DFT-r2SCAN predicts that LaCuOSe (P4/nmm) has a computed band gap of 1.84 eV. Experiment gives it a band gap of 2.82 eV.

DFT-r2SCAN predicts that the (102) surface of Sc2CoIn (P4/mmm) (ending in Sc over CoIn) has a m$_{loc}$ of the uppermost Co sites of 1.18 μ_B.

HSE06 + SOC predicts that electrons in Cs2Hg3S4 (Ibam) has a peak relaxation-time-normalized power factor at 300 K of 2.3 ×10¹⁰ W/(m K² s), a peak relaxation-time-normalized power factor at 600 K of 6.1 ×10¹⁰ W/(m K² s) and a peak relaxation-time-normalized power factor at 900 K of 11 ×10¹⁰ W/(m K² s).

DFT-r2SCAN gives amorphous Co65Zr20B15 (remark: a learned potential made the glass; this method failed its lab check) a κ$_L$(300 K) of 0.76 W/(m·K).